Simulation summary

Calculations on Mg$_2$SCl$_2$ (R$\bar{3}$m) with r2SCAN+D3(BJ) (remark: doubtful) yield a m$_h$* (harmonic average over directions) of 0.694 m_0.
Calculations on Y$_2$ScZn$_6$ (P6/mmm) with r2SCAN yield a K$_0$ of 77 GPa.
Calculations on chalcopyrite ZnSiAs2 (I-42d) with BLYP yield an atomic volume of 23.4 Å3/atom.
With r2SCAN+rVV10 shifted to the HSE06 gap, we obtain for Ce$_2$SnAt$_2$ (R$\bar{3}$m) a long-wavelength refractive index of 3.70, an ion-clamped dielectric constant of 13.7, a refractive index n (λ = 589 nm) of 2.43, a birefringence Δn at long wavelengths of 0.858 and a birefringence Δn at 589 nm of 0.802.
Calculations on LaCo$_5$P$_3$ (Cmcm) with r2SCAN yield a C44 of 54.6 GPa, a C55 of 103 GPa and a C66 of 105 GPa.
Calculations on NiGeTeO$_6$ (P$\bar{3}$1c) (at 300 K) with r2SCAN+U yield an upper cut-off frequency enclosing 50% of the integrated spectral thermal conductivity κ(ω) for 100 nm grains of 108 cm-1 and an upper cut-off frequency enclosing 90% of the integrated spectral thermal conductivity κ(ω) for 100 nm grains of 283 cm-1.
Calculations on NaI·2H$_2$O (P$\bar{1}$) with r2SCAN+rVV10 yield a C45 of -0.1 GPa, a C46 of -1.8 GPa and a C56 of -1.9 GPa.
Calculations on MgS2 (Pa-3) with PET-OMAD-S (machine-learned potential) yield an atomic volume of 18.6 Å3/atom.
With r2SCAN+SOC, we obtain for the (100) facet of TaNb$_2$Ge$_2$ (P4/mbm) (10.2 Å film) a mean density of states in a window of roughly ±0.2 eV centred on E$_F$ of 0.513 states/eV per atom.
Calculations on Tl$_3$Zn$_2$PdF$_9$ (P$\bar{3}$m1) with r2SCAN yield an in-plane electron effective mass m*$_{ab}$ of 2.7 m_0.
With r2SCAN+U, we obtain for Ba$_3$Ti$_2$VO$_9$ (C2/m) a number of 2p electrons per oxygen atom in filled states of 5.1 and a normalized first moment of the occupied O 2p projected density of states about the VBM of -2.94 eV.
Calculations on KCoScBr$_6$ (C2) with r2SCAN+U+rVV10 yield a normalized first moment of the occupied Br 4p projected density of states about the VBM of -1.51 eV.
Calculations on Li$_3$TaO$_4$ (trilithium tantalate) (P2/c) with HSE06 yield a calculated bandgap of 6.23 eV. In experiments on Li3TaO4 (alloy, Fm-3m), the band gap is 4.65 eV.
Calculations on CdInGaTe$_2$Se$_2$ (C2) with r2SCAN+rVV10 yield an E$_{hull}$ of 25 meV per atom, a cohesive energy of 3.07 eV atom⁻¹, a mass per unit volume of 5.49 g/cm³ and a formation enthalpy with spin-orbit coupling of -0.575 eV atom⁻¹.
Calculations on Sn$_5$Se$_6$ (C2/m) with r2SCAN+rVV10 yield a Sn 5s PDOS at E$_F$ (states/eV/Sn atom) of 0.20, a Sn 5p PDOS at E$_F$ (states/eV/Sn atom) of 0.10 and a Se 4p PDOS at E$_F$ (states/eV/Se atom) of 0.32.
With r2SCAN+rVV10, we obtain for Na$_6$MnSe$_4$ (P6$_3$mc) a heat capacity per unit mass at constant volume and 298 K of 0.516 J/(g K).
Calculations on La$_2$Pd$_4$GeP$_3$ (P4mm) with r2SCAN yield a modulus of rigidity (G) of 55.2 GPa, a Young modulus of 145 GPa, a Poisson's ratio ν of 0.31, a mass per unit volume of 7.98 g/cm³, a B of 126 GPa and a universal elastic anisotropy (A$_U$) of 0.26.
With r2SCAN, we obtain for BaSrBr$_2$F$_2$ (P4mm) a magnitude of C$_Q$(Sr) of 25.9 MHz, a highest ν$_{NQR}$(Sr) of 4.31 MHz, a V$_{zz}$(F) of 1.33 ×10²¹ V/m² and an asymmetry parameter of the electric field gradient at F of 0.39.
With r2SCAN+U, we obtain for LiCrPO$_4$ (P2$_1$/m) an atomic volume of 10.5 Å3/atom.
Calculations on an interstitial H atom in BaAg$_2$PdF$_6$ (C2/m) with r2SCAN with HSE06 band edges yield a (0/+1) level relative to the valence band maximum of 1.88 eV, a (0/+1) level's depth below the conduction band minimum of 1.42 eV and a (−1/0) level relative to the valence band maximum of 2.72 eV.
Calculations on SrCa$_3$Au$_2$ (Pmc2$_1$) with r2SCAN yield a Sr 4d PDOS at E$_F$ (states/eV/Sr atom) of 0.76, a Ca 3d PDOS at E$_F$ (states/eV/Ca atom) of 0.61 and an Au 5d PDOS at E$_F$ (states/eV/Au atom) of 0.039.
With r2SCAN+U, we obtain for CuMg14CoO16 (Pmmm) an effective mass of holes in the a direction of 2.0 m_0, a hole mass along the b-axis of 19 m_0 and a hole effective mass along the c axis of 34 m_0.
With r2SCAN, we obtain for TlAgSe (Pnma) an atomic volume of 24.8 Å3/atom. Experiment gives it a volume of 25.11 Å³/atom (diffraction).
Calculations on BaV2O6 (P21/c) with r2SCAN yield a C11 of 74.9 GPa, a C12 of 65.1 GPa, a C13 of 30.0 GPa, a C22 of 158 GPa, a C23 of 64.4 GPa and a C33 of 168 GPa.
With r2SCAN+rVV10, we obtain for Na$_3$Sr$_2$PaS$_6$ (C2/m) an atomic volume of 24.4 Å3/atom.
Calculations on InGa$_7$Nb$_8$O$_{32}$ (Cm) with r2SCANh yield an atomic volume of 12.6 Å3/atom.
Calculations on Sr$_2$V$_3$O$_9$ (P2$_1$/c) with r2SCAN+U (remark: without LO-TO splitting) yield an ω$_{max}$(Γ) of 977 cm-1.
With r2SCAN+rVV10, we obtain for SnGeSe$_2$ (Pm) a K$_0$ of 38 GPa.
Calculations on Rb$_2$Rh$_3$S$_4$ (Fmmm) with r2SCAN shifted to the HSE06 gap yield a calculated onset energy in excess of the band gap E$_g$ of 0.62 eV, an E$_{onset}$ (direct absorption, α = 10/μm) of 2.44 eV, a direct absorption coefficient at 589 nm of 2.4 per μm and a limiting efficiency of a 0.5-micrometre-thick solar cell based on the direct absorption spectrum of 13.5 %.
With r2SCAN, we obtain for Ca$_2$La$_7$ (P$\bar{3}$1m) (remark: metallic, and in good metals electrons carry most of the heat) a ratio of bulk modulus to shear modulus of 1.60, a longitudinal speed of sound of 2.86 km s⁻¹, a transverse wave speed c$_T$ of 1.67 km s⁻¹, an average sound velocity of 1.86 km s⁻¹, a Debye temperature θ$_D$ of 162 K and a minimum phonon thermal conductivity of 0.30 W/(m K).
With r2SCAN, we obtain for V$_8$Mo$_4$Cr (C2/m) a width of the hyperbolic frequency range of 0.00 eV and an average interband contribution to Im(ε) in the 800–2500 nm range of 49.
Calculations on LuScO$_3$ (lutetium scandium oxide) (Pnma) with r2SCAN yield an ion-clamped dielectric constant of 4.39, an ε$_{ionic}$ of 24.7, an optical refractive index of 2.09, a birefringence magnitude of 0.054, a reflectivity below the band gap of 0.125 and an electronic polarizability α$_e$ of 7.53 Å³ per formula unit.